Computed values

Task: estimate the r2SCAN+rVV10 result for orthorhombic TiRh3In2 (No. 65) (remark: doubtful: it includes the strain energy of another functional's geometry).
Answer: formation energy per atom -0.68 eV atom⁻¹

Task: estimate the LDA result for CaMg4Ge3 (P4/mmm).
Answer: formation energy per atom -0.39 eV atom⁻¹

Q: What does r2SCAN+rVV10+SOC give for tetragonal MgPbC4N4S4 (No. 82)?
A: The formation energy per atom is -0.16 eV atom⁻¹.

Task: estimate the r2SCAN result for cubic Sc2Pd6B (No. 225).
Answer: formation energy per atom -0.80 eV atom⁻¹

Task: estimate the LDA result for CSe2 (P42/mnm) (started as P42/mnm) (remark: doubtful: it includes the strain energy of another functional's geometry).
Answer: formation energy per atom 0.91 eV atom⁻¹

Task: estimate the r2SCAN result for triclinic Cs3LiTi7O16 (No. 1).
Answer: formation energy per atom -3.10 eV atom⁻¹

Q: What does PET-OMat-S (machine-learned potential) give for orthorhombic Pt2NiCu9 (No. 65)?
A: The formation energy per atom is -0.09 eV atom⁻¹.

Task: estimate the r2SCAN+rVV10 result for Sm2SiAt2 (R-3m).
Answer: formation energy per atom -1.20 eV atom⁻¹

Task: estimate the HSE06 result for hexagonal BaLaCu4 (No. 191).
Answer: formation energy per atom -0.12 eV atom⁻¹

Q: What does r2SCAN+rVV10 give for NdTbCl3 (C2/m)?
A: The formation energy per atom is -2.24 eV atom⁻¹.

Q: What does r2SCAN give for cubic Ba8Pb2Sn3Sb3O24 (No. 221)?
A: The formation energy per atom is -2.29 eV atom⁻¹.

Q: What does r2SCAN+rVV10 give for tetragonal Ba2CaPd3Bi4 (No. 115)?
A: The formation energy per atom is -0.77 eV atom⁻¹.

Task: estimate the r2SCAN+rVV10 result for Tl2Se (P63/mmc).
Answer: formation energy per atom -0.41 eV atom⁻¹
When Tl2Se (phase not stated) is measured, the formation enthalpy is -94.1 kJ/mol (298.15 K).

Task: estimate the PBEsol result for tetragonal Cu2GaTiS4 (No. 82).
Answer: formation energy per atom -0.70 eV atom⁻¹

Q: What does r2SCAN give for cubic PuPt4Au (No. 216)?
A: The formation energy per atom is -0.69 eV atom⁻¹.

Task: estimate the r2SCAN result for monoclinic V3Zn4 (No. 11).
Answer: formation energy per atom -0.04 eV atom⁻¹

Task: estimate the PBEsol result for tetragonal NiCuIn4 (No. 97).
Answer: formation energy per atom -0.08 eV atom⁻¹

Task: estimate the revPBE result for diaspore (AlO(OH)) (Pnma).
Answer: formation energy per atom -2.11 eV atom⁻¹
As measured, it has a formation enthalpy of -1000 kJ/mol (evaluated fit to measured solubilities and phase equilibria).

Q: What does RPA@r2SCAN give for trigonal Cs3H2F (No. 164)?
A: The formation energy per atom is -1.13 eV atom⁻¹.

Q: What does r2SCAN+rVV10 give for TiCu2Ga (P4/mmm)?
A: The formation energy per atom is -0.17 eV atom⁻¹.

Q: What does HSE06 give for orthorhombic SrMg2O3 (No. 71)?
A: The formation energy per atom is -2.72 eV atom⁻¹.

Q: What does r2SCAN give for ScMg2In3 (P-1)?
A: The formation energy per atom is -0.25 eV atom⁻¹.

Q: What does r2SCAN give for tetragonal Ta2WRe (No. 123)?
A: The formation energy per atom is -0.33 eV atom⁻¹.

Task: estimate the MACE-MPA-0 (machine-learned potential) result for HfPd4Au (F-43m).
Answer: formation energy per atom -0.42 eV atom⁻¹